Formula	Symmetry	Case	expt.	Method	Remark	Result
rhombohedral K2Sn(NH2)6(0001) surface	R-3	top layer K, then 3 H, from the bulk band edges	-	DFT-r2SCAN	-	VBM depth below vacuum 4.38 eV
a-Al0.5Mg0.29Si0.21O1.46	-	-	-	r2SCAN with HSE06's shift	a learned potential made the glass	calculated E_Tauc 5.516 eV; refractive index n at λ = 633 nm 1.627
monoclinic Na2MnZr2Te6	C2/m	-	-	r2SCAN+rVV10	-	ΔE_hull 26 meV atom⁻¹; cohesive energy (E_coh) 3.95 eV/atom; ρ 5.25 g/cm³; energy of formation including the spin-orbit interaction -0.973 eV/atom
tetragonal Y2Ni4CuSb3	P-4m2	-	-	DFT-r2SCAN	-	plasma frequency ωp 3.63 eV; rms band velocity at the Fermi level 4.24 ×10⁵ m/s; product of resistivity and mean free path 17.0 ×10⁻¹⁶ Ω m²; minimum plasma energy ħω_p 2.58 eV; maximum plasma frequency 4.05 eV; resistivity scaling figure of merit ρλ for the best axis 13.6 ×10⁻¹⁶ Ω m²
tetragonal Y2Pd4ZnSi3	P-4m2	-	-	DFT-r2SCAN	-	Y 4d contribution to N(EF) in states per eV per Y atom 0.74; Pd 4d contribution to N(EF) in states per eV per Pd atom 0.26; Zn 3d contribution to N(EF) in states per eV per Zn atom 0.012; Si 3p contribution to N(EF) in states per eV per Si atom 0.43
Cu(001)/ZrO2(−111) (baddeleyite type)	-	-	Cu on ZrO2: work of adhesion = 0.65 J/m² (liquid metal)	r2SCAN+rVV10	this method failed a lab check: a work of adhesion's change between two substrates	W_sep 1.06 J m-2; min(W_sep, 2γ_metal) 1.06 J m-2; wetting angle 118 degrees
ZnGaGeN3	Cm	-	ZnGaGeN3 (alloy, P63mc): band gap = 3.03 eV (diffuse reflectance)	DFT-r2SCAN	-	calculated bandgap energy 1.46 eV
Ge6SiC	R3m	+1% uniaxial strain along [0001], other dimensions held	-	DFT-PBEsol	-	min. optical phonon freq. at Γ (imag. as negative) 54.58 cm-1
rhombohedral BaPdCu2Ga4	R-3m	-	-	DFT-r2SCAN	-	electric field gradient Vzz at Ba -5.68 ×10²¹ V/m²; asymmetry parameter of the electric field gradient at Ba 0.00; Ba NQCC (absolute value) 32.4 MHz; maximum barium nuclear quadrupole resonance (NQR) frequency 16.2 MHz; electric field gradient Vzz at Cu -0.23 ×10²¹ V/m²; asymmetry parameter of the electric field gradient at Cu 0.00
tetragonal Sc3Pd2(1 0 0) surface	P4/mbm	3.6 Å film	-	DFT-r2SCAN	-	mean density of states in a window of roughly ±0.2 eV centred on EF 1.100 states/eV per atom
monoclinic NaZr2TiF11	C2/m	neutral Ti interstitial (Ti_i), 30-atom cell	-	DFT-PBEsol	-	mean density of states in a window of roughly ±0.4 eV centred on EF 0.279 states/eV per atom; spin polarization near EF 54.61 %; net μ_spin per cell 4 μB; largest local spin magnetic moment μ_spin 1.130 μB
rhombohedral CaTi(BO3)2	R-3	-	-	DFT-r2SCAN	-	formation energy per atom -3.05 eV/atom
monoclinic Cd2SrWO6	C2/m	-	-	PET-OMAD-S+D3(BJ) (machine-learned potential)	-	min. optical phonon freq. at Γ (imag. as negative) 57.38 cm-1
BiSb	R3m	-	-	HSE06+D3	-	mean atomic volume 31.0 A^3/atom
monoclinic La5Ag2Au5	C2/m	-	-	DFT-r2SCAN	-	electric field gradient Vzz at Ag 13.5 ×10²¹ V/m²; asymmetry parameter of the electric field gradient at Ag 0.64
B2 ScAl	Pm-3m	-	-	DFT-r2SCAN	-	net magnetic moment μ 0.00 μ_B/atom
rhombohedral Ag8SF6	R-3	-	-	DFT-r2SCAN	-	directionally averaged hole effective mass (harmonic mean) 1.228 m_e
tetragonal Ba2IrN	I-42d	-	-	r2SCAN+rVV10	-	resistivity × MFP, worst axis 54.8 ×10⁻¹⁶ Ω m²
tetragonal MgPbHg2S4	I-42m	-	-	PET-OMAD-S (machine-learned potential)	-	min. optical phonon freq. at Γ (imag. as negative) 19.98 cm-1
MgRhZn	I4/mmm	(001) surface, 20.4 Å film	-	DFT (LDA)	-	work function 3.48 eV
tetragonal BiSn4Te5	I4/m	-	-	r2SCAN+rVV10	-	number of 6s electrons per bismuth atom in filled states 2.0; band center ε_6s − EF of occupied Bi states -11.55 eV; number of 6p electrons per bismuth atom in filled states 2.8; band center ε_6p − EF of occupied Bi states -3.73 eV; number of 5s electrons per tin atom in filled states 1.9; band center ε_5s − EF of occupied Sn states -6.94 eV
tetragonal RbLiHgTe2	I-4m2	-	-	r2SCAN+rVV10 shifted to the HSE06 gap	-	refractive index in the long-wavelength limit 2.65; ε_inf 7.02; n at 589 nm 3.07; long-wavelength refractive-index anisotropy 0.073; birefringence (λ = 589 nm) 0.092; direct absorption onset at α = 1 μm⁻¹ 1.48 eV
rhombohedral Mn2Pd4AlSn	R-3m	-	-	DFT-r2SCAN	-	imaginary part of the interband dielectric function averaged over 800–2500 nm 26.0; average 700–1350 nm optical absorption per particle volume for a small spherical nanoparticle in water 5.5 μm² per μm³; average 400–700 nm optical absorption per particle volume for a small spherical nanoparticle in water 27.9 μm² per μm³
monoclinic Cu5Au6In	P2/m	-	-	DFT-r2SCAN	-	Bader partial charge averaged over Cu sites 0.34 e; Bader partial charge averaged over Au sites -0.43 e; Bader partial charge averaged over In sites 0.86 e
orthorhombic dicalcium stannide (Ca2Sn)	Pnma	-	-	HSE06+SOC	-	relaxation-time-normalized electrical conductivity of the undoped crystal parallel to the c axis at room temperature 0.00062 ×10¹⁸ per Ω m s; relaxation-time-normalized electrical conductivity of the undoped crystal parallel to the c axis at 600 K 0.089 ×10¹⁸ per Ω m s; relaxation-time-normalized electrical conductivity of the undoped crystal parallel to the c axis at 900 K 0.58 ×10¹⁸ per Ω m s
elemental gallium-I	-	-	band gap = 0 eV (a metal, no gap)	DFT-r2SCAN	-	calculated bandgap energy 0.00 eV
RuIrO4	I41md	-	-	DFT-r2SCAN	without LO-TO splitting	highest Γ-point phonon frequency 735 cm-1
tetragonal Li4UO5	I4/m	-	-	r2SCAN+SOC	-	spin-orbit-induced spin splitting in the valence band 0.00 meV; VB spin-splitting coefficient α 0.00 eV Å; spin-splitting energy ΔE (CB) 0.00 meV; spin-splitting parameter α of the conduction band 0.00 eV Å
orthorhombic Cs3IO5	Cmcm	Sr incorporated on the Cs sublattice (Sr_Cs), site 8e at 0.27 0 0	-	r2SCAN with HSE06 band edges	-	trap level Et − Ev (0/+1) 2.78 eV; trap depth Ec − Et (0/+1) 1.20 eV; trap level Et − Ev (−1/0) 3.12 eV; trap depth Ec − Et (−1/0) 0.86 eV
monoclinic Cu2CdGeTe3S	Cm	H interstitial (H_i), in the growth that favours it most	-	r2SCAN+rVV10 with HSE06 band edges	further charges may be stable	E_form (EF at midgap) 1.65 eV
Au3In2Sb	Cmcm	-	-	DFT-r2SCAN	-	resistivity × MFP, worst axis 18.4 ×10⁻¹⁶ Ω m²
tetragonal zinc diphosphide	-	at 300 K	-	DFT-r2SCAN	-	percentage ratio of third-order to harmonic forces under classical thermal sampling 16; 100 × τ_4ph⁻¹/τ_total⁻¹ for heat-carrying modes 6; percentage contribution of tunneling to thermal conductivity 1